* trigonal Ca₂GeBr₆ (P3̄1m, no. 162): DFT-HSE06 calculated minimum direct band gap 4.23 eV, calculated electronic band gap Eg with SOC included 4.20 eV
* AuRhF6 (R-3): DFT-r2SCAN calculated minimum direct band gap 0.51 eV, calculated electronic band gap Eg with SOC included 0.52 eV
* monoclinic SrPb₂MnCl₈ (P2/m, no. 10): DFT-HSE06 calculated minimum direct band gap 4.48 eV, calculated electronic band gap Eg with SOC included 3.79 eV
* orthorhombic SrEuMnSe₃ (Cmcm, no. 63): r2SCAN+rVV10 calculated minimum direct band gap 0.13 eV
* In3AlP4 (P-43m): DFT-HSE06 calculated minimum direct band gap 2.07 eV [observed: In3AlP4 (alloy, P63mc): band gap 2.05 eV (nanostructure, 300 K, cathodoluminescence)]
* monoclinic KSb (P2₁/c, no. 14), after r2SCAN+rVV10 structural relaxation: G₀W₀@r2SCAN calculated minimum direct band gap 1.58 eV [observed: band gap 0.9 eV]
* orthorhombic ZnBrCl (Cmc2₁, no. 36): DFT-HSE06 calculated minimum direct band gap 4.97 eV, calculated electronic band gap Eg with SOC included 4.88 eV
* tetragonal K₂Mg₂SbP (P4mm, no. 99): r2SCAN+rVV10 calculated minimum direct band gap 1.71 eV, calculated electronic band gap Eg with SOC included 1.54 eV